{"compound": "BaAu6Ga", "space_group": "R-3m", "method": "DFT (r2SCAN)", "states at Fermi level with spin-orbit coupling [per eV per atom]": 0.24}
{"compound": "orthorhombic RbAuS", "space_group": "Cmcm", "method": "DFT-PBEsol", "volume [Å³ per atom]": 29, "experimental value": "volume 29.63 Å³/atom (diffraction)"}
{"compound": "tetragonal SrCuGe", "space_group": "I4₁md", "method": "DFT (r2SCAN)", "mean Bader basin volume (Sr) [Å³]": 19.3, "mean Bader basin volume (Cu) [Å³]": 20.9, "mean Bader basin volume (Ge) [Å³]": 28.5}
{"compound": "Nb2Ta", "space_group": "C2/m", "system": "+1.5% uniaxial strain along [100], other dimensions held", "method": "hybrid DFT (HSE06)", "lowest optical phonon at the zone centre (negative if imaginary) [cm⁻¹]": 134.1}
{"compound": "rhombohedral CaGa₂As₂(112̄0)/cubic InP(110) interface", "method": "r²SCAN+rVV10", "work of separation [J/m²]": 0.975, "shortest distance across [Å]": 2.32, "interface dipole [eV]": -0.737}
{"compound": "tetragonal Ag₂(NH₃)₄SO₄", "space_group": "P4̄2₁c", "method": "r²SCAN+rVV10", "rms displacement along one axis at 0 K (Ag) [Å]": 0.053, "rms displacement along one axis at 0 K (O) [Å]": 0.075, "rms displacement along one axis at 0 K (N) [Å]": 0.074, "rms displacement along one axis at 0 K (H) [Å]": 0.141, "rms displacement along one axis at 0 K (S) [Å]": 0.051}
{"compound": "Li4ZnBr6", "space_group": "Cc", "method": "r²SCAN+rVV10", "formation energy [eV per atom]": -1.5}
{"compound": "monoclinic TlBS₃", "space_group": "P2₁/c", "method": "DFT (r2SCAN)", "net magnetic moment [μB per atom]": 0.0}
{"compound": "orthorhombic ordered BaGe₁.₅Si₀.₅", "space_group": "Fmmm", "method": "DFT (r2SCAN)", "plasma frequency [eV]": 3.14, "rms Fermi velocity [×10⁵ m/s]": 5.26, "resistivity times mean free path [×10⁻¹⁶ Ω m²]": 28.1, "lowest plasma frequency [eV]": 2.22, "highest plasma frequency [eV]": 3.57, "resistivity times mean free path along best axis [×10⁻¹⁶ Ω m²]": 21.1}
{"compound": "Pd5Au6Bi", "space_group": "Immm", "method": "DFT (r2SCAN)", "states at the Fermi level [per eV per atom]": 0.31}
{"compound": "MoSSe/In2Se3-oct bilayer", "method": "r²SCAN+rVV10", "binding energy [meV/Å²]": 15.5, "spacing [Å]": 3.49, "interface dipole [eV]": -0.234}
{"compound": "Sr2La4Mg2RuO12", "space_group": "I4/mmm", "method": "DFT (r2SCAN)", "quadrupole coupling size (Mg) [MHz]": 15.5, "highest NQR line (Mg) [MHz]": 4.66}
{"compound": "orthorhombic Ba₂ZnZrSe₅", "space_group": "Cmc2₁", "method": "hybrid DFT (HSE06)", "calculated least direct gap [eV]": 1.40, "calculated band gap with spin-orbit coupling [eV]": 1.20, "calculated least direct gap with spin-orbit coupling [eV]": 1.27}
{"compound": "monoclinic BaAg₂MgF₆", "space_group": "P2₁/c", "method": "DFT (r2SCAN)", "calculated least direct gap [eV]": 2.82}
{"compound": "Ti6MoCu", "space_group": "I4/mmm", "system": "(100) surface, 10.7 Å film", "method": "DFT (LDA)", "density of states within about 0.2 eV of the Fermi level [states/eV per atom]": 1.238}
{"compound": "ScGe2", "space_group": "Cmcm", "system": "(151) surface", "method": "DFT (LDA)", "surface energy [J/m²]": 1.4}
{"compound": "zinc-blende gallium monoarsenide", "space_group": "F4̄3m", "system": "r2SCAN-optimized structure", "method": "r²SCAN with independent particles and HSE06's gap", "remark": "at long wavelengths", "refractive index": 3.26, "birefringence": 0.000, "experimental value": "refractive index 3.3 (below the gap)"}
{"compound": "cubic Nb₃Sb₂Te₅", "space_group": "I4̄3m", "method": "hybrid DFT (HSE06)", "calculated least direct gap [eV]": 1.49, "calculated band gap with spin-orbit coupling [eV]": 1.16, "calculated least direct gap with spin-orbit coupling [eV]": 1.39}
{"compound": "InAlVF6", "space_group": "P312", "system": "(2-1-14) surface, ending in F over InAlVF4", "method": "r²SCAN+U", "outer atoms move out from slab middle (F) [Å]": 0.40}
{"compound": "tetragonal ScIr₄Ga₃", "space_group": "P4/mmm", "method": "DFT (r2SCAN)", "reflectance (450 nm) [%]": 49, "reflectance (550 nm) [%]": 47, "reflectance (633 nm) [%]": 47, "reflectance (650 nm) [%]": 46}
{"compound": "tetragonal TmNi₂B₂C (thulium nickel borocarbide)", "space_group": "I4/mmm", "method": "RPBE", "formation energy [eV per atom]": -0.5}
{"compound": "La2ZnO4", "space_group": "Pnma", "method": "r²SCAN shifted to the HSE06 gap", "refractive index at 589 nm (along a)": 1.96, "refractive index at 589 nm (along b)": 1.96, "refractive index at 589 nm (along c)": 1.94}
{"compound": "hexagonal LaB₄C₄", "space_group": "P6̄m2", "method": "AM05", "calculated band gap [eV]": 0.0}
{"compound": "monoclinic TbRhO₃", "space_group": "P2₁/m", "method": "r²SCAN+rVV10", "volume [Å³ per atom]": 11, "experimental value": "TbRhO3 (Pnma): volume 11.51 Å³/atom (294 K, diffraction)"}